{"formula": "B1 Li1 O4 Zn2", "sg": "Pmc21", "xc": "r2SCAN", "hole effective mass in the heaviest direction [m0]": 3.66, "energy separation between the highest and second-highest valence bands at the VBM k-point [eV]": 0.19, "smallest splitting between the lowest and next conduction bands near the conduction band minimum [eV]": 1.63, "smallest separation ΔE_min to the next band for near-edge hole states [eV]": 0.03, "splitting between the spin-up and spin-down conduction band minima [eV]": 0.00, "splitting between the spin-up and spin-down valence band maxima [eV]": 0.00}
{"formula": "Hg1 I6 Tl4", "sg": "P4/mnc", "xc": "r2SCAN+rVV10", "net magnetization [Bohr magnetons per atom]": 0.00}
{"formula": "Cl3 Cr1 I1 V1", "sg": "C2/c", "xc": "r2SCAN+U+rVV10", "formation enthalpy [eV/atom]": -1.21}
{"formula": "Ba1 N2 Si1", "sg": "Cmce", "xc": "HSE06", "calculated minimum direct band gap [eV]": 4.30, "measured": "optical gap 4.1 eV (roughly, at an unstated temperature)"}
{"formula": "Li8SeO3", "sg": "Pm-3m", "xc": "PBEsol", "B_0 [GPa]": 62}
{"formula": "Hg1 O5 Te2", "sg": "P21", "xc": "r2SCAN+rVV10", "formation enthalpy [eV/atom]": -0.90}
{"formula": "Cr1 Mn1 Na1 O4", "sg": "P21/m", "xc": "r2SCAN+rVV10", "net magnetization [Bohr magnetons per atom]": 0.00}
{"formula": "CrN", "sg": "Pm-3m", "xc": "PBE", "calculated density [g/cm^3]": 5.91, "E_coh [eV/atom]": 4.94, "density of states at the Fermi level [per eV per atom]": 0.69, "measured": "CrN (B1, Fm-3m): density 6.1 g/cm³ (X-ray density); CrN (NaCl type, Fm-3m): cohesive energy 5.14 eV per atom"}
{"formula": "Heusler Ni2MnSn", "sg": "Fm-3m", "case": "transition: Curie", "xc": "r2SCAN linear response", "mean-field Curie temperature from linear-response theory [K]": 540, "linear-response Curie–Weiss temperature Θ_CW [K]": 540, "energy width of the spin-wave dispersion from a linear-response (LR) calculation [meV]": 92, "measured": "Curie-Weiss temperature 356 K (for Mn)"}
{"formula": "Al1 Mo2 Nb1", "sg": "P4/mmm", "xc": "LDA", "calculated E_gap [eV]": 0.00}
{"formula": "Ta3W3Al2", "sg": "R32", "xc": "rev-vdW-DF2", "DOS near E_F (about ±0.2 eV) [states/eV per atom]": 0.848}
{"formula": "MnFeRh2", "sg": "Fm-3m", "xc": "r2SCAN", "formation enthalpy [eV/atom]": -0.36}